Computed values

Ti6MoSb2 [P-62m]
functional: r2SCAN
elastic constant (C11): 168 GPa
elastic constant (C12): 128 GPa
elastic constant (C13): 90.0 GPa
elastic constant (C33): 155 GPa
elastic constant (C44): 68.5 GPa

hexagonal AlRhTh [P-62m]
functional: r2SCAN
states at Fermi level with spin-orbit coupling: 0.54 per eV per atom

tetragonal ZnMgSe2 [I-42d], vacant Zn site (VZn), growth conditions most conducive to defect formation
functional: r²SCAN+rVV10 with HSE06 band edges
remark: further charges may be stable
formation energy with Fermi level at valence band top (charge +4): 2.57 eV
formation energy with Fermi level at valence band top (charge +3): 1.85 eV
formation energy with Fermi level at valence band top (charge +2): 1.59 eV
formation energy with Fermi level at valence band top (charge 0): 2.60 eV
formation energy with Fermi level at valence band top (charge -1): 3.07 eV
formation energy with Fermi level at valence band top (charge -2): 4.66 eV

rhombohedral TaCr3Ag2S8 [R-3m]
functional: HSE06
calculated least direct gap: 0.67 eV
calculated band gap with spin-orbit coupling: 0.65 eV

orthorhombic BaH4P2O4 [Ccce]
functional: r²SCAN+rVV10
volume: 13 Å³/atom
experiment: volume 13.64 Å³/atom (296 K, diffraction)

P63/mmc InGaO3(0001) on C2/c Nb2O5(100)
functional: r²SCAN+rVV10 with HSE06 band edges
valence offset (film less substrate): -0.33 eV
conduction offset (film less substrate): -1.14 eV

orthorhombic AlPtLu2 [Amm2]
functional: PBEsol
volume: 22 Å³/atom

tetragonal Zr3O4 [P-4m2]
functional: r2SCAN
logarithmic mean energy of the phonons that couple in r2SCAN: 29.0 meV
London penetration depth without defects in r2SCAN: 104 nm
coherence length without defects in r2SCAN: 276 nm
spread of the superconducting gap over the Fermi surface in r2SCAN: 113 %
product of λ and the phonons' mean square energy in r2SCAN: 614 meV²

Li2CuGe [F-43m]
functional: r2SCAN
shear modulus: 48 GPa
Young's modulus: 116 GPa

monoclinic C4H8CuN2O4 [P21/c], at a pressure of 6 GPa
functional: r²SCAN+D3(BJ)
volume: 7 Å³/atom
experiment: C4H8CuN2O4 (P21/c) at ambient pressure: volume 8.43 Å³/atom (298 K, diffraction)

cubic RuV2Ta [F-43m]
functional: HSE06
density of states within about 0.2 eV of the Fermi level: 0.568 states/eV per atom
mean Fermi velocity: 5.123 10⁵ m/s

trigonal GaIn2La3 [P-3m1]
functional: r2SCAN
remark: metallic, and in good metals electrons carry most of the heat
bulk over shear modulus: 2.23
longitudinal sound speed: 3.55 km/s
transverse sound speed: 1.88 km/s
mean sound speed: 2.10 km/s
Debye temperature: 202 K
minimum lattice thermal conductivity: 0.42 W/(m K)

tetragonal VSrO3 [I4/mcm]
functional: r²SCAN+U
Neel temperature: 123 K
mean field temperature: 171 K
Curie Weiss temperature: 39 K
magnon bandwidth: 143 meV
fastest magnon speed: 26 km/s
slowest magnon speed: 20 km/s

rhombohedral LaSiTe3 [R-3]
functional: HSE06
calculated band gap: 1.7 eV

Na2SiO2(OH)2·5H2O [P21]
functional: r²SCAN+rVV10 shifted to the HSE06 gap
onset of direct absorption at 1 per μm: 7.29 eV
calculated onset above band gap: 0.64 eV
onset of direct absorption at 10 per μm: 8.16 eV
direct absorption at 589 nm: 0.00 per μm
efficiency of an ideal solar cell 0.5 μm thick by direct absorption: 0.0 %

trigonal W2AlNaO8 [P-3m1]
functional: PBEsol
calculated smallest direct gap: 4.594 eV

triclinic C6H7IN2S [P-1]
functional: r²SCAN+rVV10
electron density of states mass: 2.9 m_e
effective density of conduction states at 300 K: 1.2e+20 per cm³
distance to the next conduction band: 0.15 eV
hole mass: 1.5 m_e
hole density of states mass: 5.2 m_e
effective density of valence states at 300 K: 3e+20 per cm³

rhombohedral Ca6N2Te3 [R-3c], evaluated at temperature T = 600 K
functional: r²SCAN+rVV10
lattice thermal conductivity (a): 1.2 W/(m K)
lattice thermal conductivity (b): 1.2 W/(m K)
lattice thermal conductivity (c): 1.8 W/(m K)

rhombohedral In2Ta2CS2 [R-3m]
functional: r2SCAN
lowest plasma frequency of any direction: 2.57 eV
highest plasma frequency of any direction: 6.85 eV
resistivity times mean free path: 14.3 10⁻¹⁶ Ω m²
resistivity times mean free path, along the best axis: 10.5 10⁻¹⁶ Ω m²
resistivity times mean free path, along the worst axis: 50.6 10⁻¹⁶ Ω m²
root-mean-square Fermi velocity: 8.77 10⁵ m/s

trigonal NbUBaO6 [P-31c]
functional: r²SCAN+U
energy above hull: 32 meV/atom
density: 6.13 g/cm³

monoclinic Al2PdCuZr2 [C2/m]
functional: r2SCAN
density: 6.725 g/cm³
mean distance to the nearest neighbour: 2.735 Å
mean distance from Cu to its 6 nearest neighbours: 2.604 Å
mean distance from Pd to its 6 nearest neighbours: 2.608 Å

(110) tetragonal AlIr2W surface [P4/mmm], d_slab = 4.0 Å
functional: PET-MAD-S 1.6 (machine-learned potential)
surface energy: 2.9 J/m2

TaN [I41md]
functional: PBEsol
calculated smallest direct gap: 0.838 eV

Cu3Au(111) deposited on B-terminated aluminium diboride-structured ScB2(11−21)
functional: r²SCAN+rVV10
work of separation: 3.35 J/m²
work of adhesion (at most twice the metal's surface energy): 3.26 J/m²
contact angle: 0 degrees
spacing: 1.35 Å

L12 Pd3Cr [Pm-3m]
functional: r2SCAN
remark: not the ground state
formation energy: -0.1 eV/atom

monoclinic BaHCl3 [P21/c]
functional: r²SCAN + SOC
valence spin splitting: 0.00 meV
valence spin splitting coefficient α: 0.00 eV Å
conduction spin splitting: 0.00 meV
conduction spin splitting coefficient α: 0.00 eV Å

Cd4Te3Se [P-43m], interstitial Se, in the growth that favours it most
functional: r²SCAN+rVV10 with HSE06 band edges
formation energy with Fermi level in mid gap: 1.56 eV

trigonal GaTlTeO6 [P-31c]
functional: r2SCAN
nearest neighbours (Te–O): 1.93 Å
nearest neighbours (Ga–O): 1.97 Å
nearest neighbours (Tl–O): 2.28 Å

rhombohedral CaBa2B6O12 [R-3c], evaluated at temperature T = 300 K
functional: r2SCAN
cubic forces at classical thermal displacements percent of harmonic: 13

half-Heusler InLiGe, electrons
functional: r²SCAN + SOC
remark: The undoped crystal's own electrons and holes change the coefficient by 10 μV/K or more up to 10¹⁹ per cm³ at 600 K and up to 10²⁰ at 900 K, and the second set's often at heavier doping and lower temperature too. Those values hang on the gap, and on giving electrons and holes the same relaxation time. r2SCAN can close a real gap
highest power factor over relaxation time (300 K): 24 ×10¹⁰ W/(m K² s)
highest power factor over relaxation time (600 K): 70 ×10¹⁰ W/(m K² s)
highest power factor over relaxation time (900 K): 130 ×10¹⁰ W/(m K² s)

BaAl3Si [I4mm]
functional: PET-MAD-S 1.6 (machine-learned potential)
elastic constant C44: 52.72 GPa
Poisson's ratio (Hill average): 0.240
longitudinal speed of sound in a polycrystal: 5.489 km/s
transverse speed of sound in a polycrystal: 3.212 km/s
elastic Debye temperature: 376.9 K

orthorhombic LuNaGeO4 [Pnma]
functional: r2SCAN
quadrupole coupling size (Lu): 1418 MHz
highest NQR line (Lu): 292 MHz
field gradient Vzz (Ge): 6.17 ×10²¹ V/m²
field gradient's asymmetry (Ge): 0.93
quadrupole coupling size (Ge): 29.3 MHz
highest NQR line (Ge): 4.52 MHz